Calculated properties

We ran HSE06 on C13H15N5O2S in P-1 and found that its calculated smallest valence-to-conduction band separation at the same k-point is 3.88 eV and its calculated band gap with SOC is 3.88 eV.
We ran PBEsol on kesterite-type Cu$_{2}$ZnSnS$_{4}$ and found that its calculated smallest valence-to-conduction band separation at the same k-point is 0.11 eV.
When NaZr2(PO4)3 in R-3c is calculated with HSE06, the calculated smallest valence-to-conduction band separation at the same k-point is 6.20 eV and the calculated band gap with SOC is 6.20 eV.
We ran r2SCAN+U on ZnO$_{2}$ in #205 and found that its calculated smallest valence-to-conduction band separation at the same k-point is 3.02 eV.
When GdAu$_{2}$O$_{4}$ in #15 is calculated with HSE06, the calculated smallest valence-to-conduction band separation at the same k-point is 1.98 eV and the calculated band gap with SOC is 1.85 eV.
When CuPdP2O7 in C2/c is calculated with HSE06, the calculated smallest valence-to-conduction band separation at the same k-point is 3.29 eV.
We ran r2SCAN+rVV10 on AgHgUBr6 in P-31c and found that its calculated smallest valence-to-conduction band separation at the same k-point is 0.08 eV and its calculated band gap with SOC is 0.00 eV.
We ran HSE06 on RbTmZrSe$_{4}$ in #2 (remark: 4f levels left out) and found that its calculated smallest valence-to-conduction band separation at the same k-point is 1.99 eV.
We ran HSE06 on KBaLaBr$_{6}$ in #163 and found that its calculated smallest valence-to-conduction band separation at the same k-point is 5.66 eV, its calculated band gap with SOC is 5.47 eV and its calculated lowest direct energy gap with spin–orbit effects is 5.55 eV.
When Cu$_{2}$ZnSnTeSe$_{3}$ in #8 is calculated with HSE06, the calculated smallest valence-to-conduction band separation at the same k-point is 0.50 eV.
When Yb$_{4}$Hf$_{3}$O$_{12}$ in #2 is calculated with r2SCAN, the calculated smallest valence-to-conduction band separation at the same k-point is 0.90 eV and the calculated band gap with SOC is 0.73 eV.
When MnGa$_{2}$S$_{4}$ in #82 is calculated with GW (G0W0@r2SCAN), the calculated smallest valence-to-conduction band separation at the same k-point is 3.99 eV, the calculated band gap with SOC is 3.98 eV, the quasi-particle pole strength at the valence band top is 0.75 and the QP renormalization factor Z$_{CBM}$ is 0.75. As measured, it has a band gap of 3.47 eV (single crystal, in the basal plane, spectroscopic ellipsometry) and a band gap of 3.75 eV (single crystal, along c, spectroscopic ellipsometry).
We ran HSE06 on CsV2Br6 in C2/m and found that its calculated smallest valence-to-conduction band separation at the same k-point is 1.14 eV.
We ran r2SCAN+rVV10 on Ba$_{3}$O$_{2}$Cl$_{2}$ in #12 and found that its calculated smallest valence-to-conduction band separation at the same k-point is 3.32 eV.
We ran GW (G0W0@r2SCAN) on Ga4Al2O9 in P-3c1 and found that its calculated smallest valence-to-conduction band separation at the same k-point is 6.60 eV, its quasi-particle pole strength at the valence band top is 0.80, its QP renormalization factor Z$_{CBM}$ is 0.85, its calculated band gap with SOC is 6.43 eV and its calculated lowest direct energy gap with spin–orbit effects is 6.59 eV.
We ran HSE06 on Gd$_{3}$MgAlS$_{7}$ in #173 and found that its calculated smallest valence-to-conduction band separation at the same k-point is 3.82 eV.